First-principles data

When AuIrTe2 (space group No. 166) is calculated with r²SCAN+rVV10, the compression modulus is 92 GPa.
We ran hybrid DFT (HSE06) on vanadium(III) oxide (space group No. 61) and found that its computed min. direct gap is 2.20 eV. In experiments on V2O3 (C2/c), the band gap is 0.6 eV (at an unstated temperature).
We ran DFT (r2SCAN) on a Nb contact on H-terminated diamond(111) and found that its interface energy per unit area is 1.18 J m-2.
When a Si substitutional on Ni (Si(Ni)) in delta-Al3Ni2 (1 in 18) is calculated with hybrid DFT (HSE06), the energy of substitution is 1.56 eV.